We ran HSE06 with spin–orbit coupling on As1 Ba1 Mg1 P1 Sr1 in Cmc2$_{1}$ and found that its intrinsic conductivity per unit relaxation time (σ/τ) at T = 900 K is 0.00052 ×10¹⁸ per Ω m s. We ran DFT-r2SCAN on Au1 Cu2 Pt5 Y2 in P4/mbm and found that its ε$_{1}$ at 633 nm is -2.8 and its imaginary part of the dielectric function at 633 nm is 23. When In0.9375Ga0.0625As0.125P0.875/InP on InP(001) is calculated with HSE06 with spin–orbit coupling, the conduction band offset (InP relative to In$_{0.9375}$Ga$_{0.0625}$As$_{0.125}$P$_{0.875}$) is 0.054 eV, the valence band offset (In$_{0.9375}$Ga$_{0.0625}$As$_{0.125}$P$_{0.875}$ relative to InP) is 0.084 eV, the computed bandgap of In$_{0.9375}$Ga$_{0.0625}$As$_{0.125}$P$_{0.875}$ is 1.246 eV and the computed bandgap of InP is 1.384 eV. We ran r2SCAN+rVV10 on Ga1 Ni2 Te3 in P$\bar{3}$m1 and found that its ε$_{1}$ at 633 nm is -8.6 and its imaginary part of the dielectric function at 633 nm is 22. In experiments on unstrained BaAl2O4 (P63), the band gap is 5.8 eV (approximate). We ran v2-sregTM on BaAl2O4 in P6322 (-1.5% uniaxial strain along [0001]) and found that its computed band gap E$_{g}$ is 3.81 eV. When Ag3AuCd2O8 in P-1 is calculated with DFT-r2SCAN, the m$_{e}$* is 2.84 m_0. We ran r2SCAN+rVV10 on Al-Si-O-N glass (cation ratio Al:Si = 60:40, N/(N+O) = 0.5) (remark: a learned potential made the glass) and found that its mass density (ρ) is 3.04 g/cm³. We ran r2SCAN+rVV10 on orthorhombic In$_{4}$Se$_{3}$(010)/cubic CdS(100) and found that its work per unit area to separate the interface into two free surfaces is 0.51 J/m^2, its minimum atom–atom distance between film and substrate is 2.57 Å and its interface dipole Δ is 0.61 eV. We ran HSE06+D3 on S1 Si2 in Cmcm and found that its computed E$_{g}$ (direct) is 0.59 eV, its calculated density is 2.38 g/cm³ and its E$_{hull}$ (compound itself excluded from the hull) is 104 meV per atom. When Co2 Ni1 Te4 in I4$_{1}$/amd is calculated with r2SCAN+rVV10, the D(E) averaged from about 0.4 eV below to about 0.4 eV above E$_{F}$ is 0.416 states/eV per atom. When Pb2SbAsO4I2 in Amm2 is calculated with DFT-r2SCAN (remark: doubtful: two programs disagree under PBEsol), the ε$_{s}$ is 38.4. When MnNiCu2 in I-4m2 is calculated with MACE-MPA-0 (machine-learned potential), the frequency of the lowest Γ-point optical mode (negative values denote imaginary frequencies) is 157.8 cm⁻¹. We ran DFT-r2SCAN on Au4 Ga5 Y2 in Fmmm and found that its maximum ρλ over the transport axes is 23.8 ×10⁻¹⁶ Ω m². When anatase-type TaON is calculated with DFT-r2SCAN, the average self-force constant of Ta is 446 N/m, the average self-force constant of O is 226 N/m and the average self-force constant of N is 309 N/m. When As5 Ca8 Se1 in I$\bar{4}$ is calculated with r2SCAN+rVV10, the optical reflectivity R at 450 nm is 36 %, the optical reflectivity R at 550 nm is 27 %, the optical reflectivity R at 633 nm is 22 % and the optical reflectivity R at 650 nm is 21 %. We ran DFT-HSE06 on As on Si's site next to Mg on Si's site in 4H-SiC in P63mc and found that its E$_{bind}$ (> 0 is attractive) for ($\mathrm{As_{Si}}$–$\mathrm{Mg_{Si}}$)$^{+1}$ from $\mathrm{As_{Si}}^{+1}$ + $\mathrm{Mg_{Si}}^{0}$ is 0.16 eV, its E$_{bind}$ (> 0 is attractive) for ($\mathrm{As_{Si}}$–$\mathrm{Mg_{Si}}$)$^{0}$ from $\mathrm{As_{Si}}^{+1}$ + $\mathrm{Mg_{Si}}^{-1}$ is 0.50 eV and its E$_{bind}$ (> 0 is attractive) for ($\mathrm{As_{Si}}$–$\mathrm{Mg_{Si}}$)$^{-1}$ from $\mathrm{As_{Si}}^{+1}$ + $\mathrm{Mg_{Si}}^{-2}$ is 0.88 eV. We ran HSE03 on Nb2IrAl5 in C2/m and found that its D(E) averaged from about 0.2 eV below to about 0.2 eV above E$_{F}$ is 0.469 states/eV per atom. We ran DFT-HSE06 on a native Zr interstitial ($\mathrm{Zr_{i}}$) in N2 O3 Zr3 in Cm and found that its (+3/+4) thermodynamic transition level above the valence band edge is 2.35 eV, its (+3/+4) thermodynamic transition level below the conduction band edge is 1.53 eV, its (+2/+3) thermodynamic transition level above the valence band edge is 2.63 eV and its (+2/+3) thermodynamic transition level below the conduction band edge is 1.25 eV. When Zn on Li's site in LiBO2 in I-42d is calculated with r2SCAN with HSE06 band edges (remark: further charges may be stable), the (-1/+1) thermodynamic transition level above the valence band edge is 7.01 eV and the (-1/+1) thermodynamic transition level below the conduction band edge is 2.20 eV. When SiP in P-3m1 (+0.5% biaxial strain in the (0001) plane) is calculated with r2SCAN+D4, the energy relative to the unstrained structure is 0.656 meV per atom and the average in-plane stress (tensile positive) is 1.035 GPa. When monazite-type SrSeO$_{4}$ is calculated with DFT-r2SCAN, the hydrostatic pressure coefficient of the energy gap is 41.0 meV/GPa, the computed volume deformation potential of the band gap a$_{V}$ is -2.47 eV, the computed volume deformation potential of the minimum direct band gap is -2.88 eV and the bulk modulus under hydrostatic loading is 60.4 GPa. When Al2 Cu3 Pd1 in C2/m is calculated with DFT-r2SCAN, the E$_{f}$ is -0.33 eV/atom. We ran r2SCAN+U on Co1 Ge1 Ir1 O6 in P$\bar{3}$1c and found that its m$_{e}$* is 1.70 m_0. In the lab, unstrained Pt3Sn (Pm-3m) shows a volume of 16.00 Å³/atom (diffraction). We ran DFT-PBEsol on L12 Pt3Sn in Pm-3m (-2% uniaxial strain along [111]) and found that its average volume per atom is 16.0 A^3/atom.